- TaNbN2 (space group P-6m2), +2% uniaxial strain along [0001]: r2SCAN volume 11.1 Å³ per atom
- Co2CdGe (space group Fm-3m, No. 225): PBEsol volume 12.8 Å³ per atom
- NaVCl3 (space group P312): r2SCAN+U volume 22.5 Å³ per atom
- CdBiSe2Br (space group Pnma, No. 62): PBE volume 28.7 Å³ per atom; vs experiment: volume = 27.14 Å³/atom (293 K, diffraction)